CrB (Cmcm): calculated and measured properties

Bulk modulus. Calculations give 301 GPa with GGA-PBE, 284 GPa with r²SCAN, 276.1 GPa with PET-OMAD-S (machine-learned potential) and 321.2 GPa with GGA-PBEsol. In the lab it is 269 GPa (powder, X-ray diffraction under hydrostatic compression).

Entropy at 300 K. Calculations give 26.44 J/(K mol CrB) with PET-OMAD-S (machine-learned potential), 26.36 J/(K mol CrB) with GGA-PBEsol and 25.94 J/(K mol CrB) with r²SCAN. In the lab it is 29 J/(mol K) (standard entropy, orthorhombic, 298 K) and 24.1 J/(mol K) (standard entropy, 298 K).

Density. Calculations give 6.31 g/cm³ with r²SCAN, 6.41 g/cm³ with GGA-PBEsol and 6.25 g/cm³ with GGA-PBE. Experiment gives 6.17 g/cm³ (orthorhombic).

Band gap. Calculations give 0.00 eV with OFR2, 0.00 eV with DFT-LDA, 0.00 eV with LAK, 0.00 eV with r²SCAN, 0.00 eV with MS-B86bl, 0.00 eV with SCAN, 0.00 eV with GGA-PBEsol, 0.00 eV with GGA-PBE, 0.00 eV with BEEF-vdW, 0.00 eV with HSE, 0.00 eV with PBEsol+SOC, 0.00 eV with LDA (VWN), 0.00 eV with HISS and 0.00 eV with revTPSS. In the lab it is 0 eV (orthorhombic, Bf type, metallic, no gap).

Formation energy. Calculations give -0.451 eV/atom with r2SCAN+D3, -0.573 eV/atom with PBE+D3, -0.538 eV/atom with PET-OMATPES (a learned potential that was trained on r2SCAN), at its own relaxed structure and not DFT's, -0.553 eV/atom with MACE-MPA-0 (a learned potential that was trained on PBE), at its own relaxed structure and not DFT's, -0.524 eV/atom with optB86b-vdW, -0.577 eV/atom with DFT-LDA, -0.36 eV/atom with MS2, -0.096 eV/atom with HSE, -0.417 eV/atom with r²SCAN, -0.091 eV/atom with PBE0, -0.197 eV/atom with HSEsol, -0.369 eV/atom with SCAN+rVV10, -0.577 eV/atom with GGA-PBEsol and -0.526 eV/atom with GGA-PBE. Measurements give -78.9 kJ/mol, or -0.409 eV/atom (formation enthalpy, orthorhombic, 298 K), -75.4 kJ/mol, or -0.391 eV/atom (formation enthalpy, orthorhombic), -75.31 kJ/mol, or -0.3903 eV/atom (formation enthalpy, 298 K) and -75.3 kJ/mol, or -0.39 eV/atom (formation enthalpy, 298.15 K).